{"compound": "monoclinic silver dimolybdate", "method": "HSE06", "computed smallest direct gap [eV]": 3.23, "computed band gap including spin-orbit coupling [eV]": 3.12, "lab value": "Ag2Mo2O7 (P-1): smallest direct gap = 2.71 eV (diffuse reflectance), band gap = 2.63 eV (diffuse reflectance)"}
{"compound": "Ag₃AsSe₃", "space_group": "R3c", "method": "HSE06", "computed smallest direct gap [eV]": 1.79}
{"compound": "C₆H₁₇BClN", "space_group": "P2₁", "method": "r²SCAN+rVV10", "computed smallest direct gap [eV]": 6.26}
{"compound": "Na₃Mg₂OsO₆", "space_group": "C2/m", "method": "HSE06", "computed smallest direct gap [eV]": 2.92}
{"compound": "KTlHfF₆", "space_group": "P3̄1c", "method": "HSE06", "computed smallest direct gap [eV]": 6.04, "computed band gap including spin-orbit coupling [eV]": 5.83, "computed smallest direct gap including spin–orbit coupling (SOC) [eV]": 5.83}
{"compound": "lanthanum sulfide chloride", "space_group": "P4/nmm", "method": "HSE06", "computed smallest direct gap [eV]": 4.00}
{"compound": "InAl₄Sb₅", "space_group": "Imm2", "method": "HSE06", "computed smallest direct gap [eV]": 1.68, "computed band gap including spin-orbit coupling [eV]": 1.40}
{"compound": "HgPSe₂S", "space_group": "P1̄", "method": "r²SCAN+rVV10", "computed smallest direct gap [eV]": 2.01, "computed band gap including spin-orbit coupling [eV]": 1.63}
{"compound": "inverse spinel NiFe2O4", "space_group": "Imma", "method": "HSE06", "computed smallest direct gap [eV]": 3.13}
{"compound": "PbY₂Si₂Se₈", "space_group": "Cc", "method": "HSE06", "computed smallest direct gap [eV]": 2.66, "computed band gap including spin-orbit coupling [eV]": 2.16}
{"compound": "Rb3Tl2PuO6", "space_group": "C2/m", "method": "HSE06", "computed smallest direct gap [eV]": 2.92}
{"compound": "tetragonal zircon BVO", "space_group": "I4₁/amd", "method": "GW (G0W0 from r²SCAN)", "computed smallest direct gap [eV]": 4.15, "Z factor at the valence band edge": 0.77, "QP renormalization factor Z_CBM": 0.74, "computed band gap including spin-orbit coupling [eV]": 3.95, "computed smallest direct gap including spin–orbit coupling (SOC) [eV]": 3.95}